DFT results

Compound, Space group, Case, Theory, Remark, Result, observed
Rh₈Zn, No. 139, -, r2SCAN, "metallic, and in good metals electrons carry most of the heat", bulk over shear modulus 2.04; longitudinal sound speed 5.83 km/s; transverse sound speed 3.17 km/s; mean sound speed 3.54 km/s; Debye temperature 440 K; minimum lattice thermal conductivity 1.2 W/(m K), -
SrRhC₂, No. 38, -, r2SCAN, -, daylight through a 10 nm film 29 %; width of hyperbolic range 0.76 eV; mean interband ε2 from 800 to 2500 nm 2.4, -
FeNiB, No. 62, -, PBEsol+DMFT, -, largest lasting moment of a d shell in the paramagnet 1.661 μB; largest instantaneous moment of a d shell 2.261 μB, -
C, Fd-3m, Al on C's site next to Si on C's site, HSE06, -, net spin moment (charge +1) 0 μB; net spin moment (charge 0) 1 μB; net spin moment (charge -1) 0 μB; net spin moment (charge -3) 0 μB, -
Li₂PaTi₂S₆, No. 12, -, r2SCAN, -, magnetic moment 0.00 μB/atom, -
ScMgAu₂Ga₂, No. 164, -, r2SCAN, -, nearest neighbours (Au–Ga) 2.56 Å; nearest neighbours (Sc–Ga) 2.98 Å; nearest neighbours (Mg–Au) 3.03 Å, -
seleninyl difluoride, No. 11, -, PBEsol+D3, doubtful: it relaxed to a cell whose proportions differ from the given one's by over 8%, volume 14.4 Å³/atom, SeOF2 (Pca21): volume 16.44 Å³/atom (diffraction)
Ti₂Mn₃Al, No. 194, -, r2SCAN, -, density 5.44 g/cm³; cohesive energy 3.98 eV/atom; states at Fermi level 0.78 per eV per atom, -